Electron affinity
- manganese (Mn): no stable anion
- silver (Ag): 126 kJ/mol
- fluorine (F): 328 kJ/mol
- vanadium (V): 51 kJ/mol
- rhenium (Re): 5.8 kJ/mol
- mercury (Hg): no stable anion
- hydrogen (H): 73 kJ/mol
- cobalt (Co): 64 kJ/mol
- barium (Ba): 14 kJ/mol
- terbium (Tb): 13 kJ/mol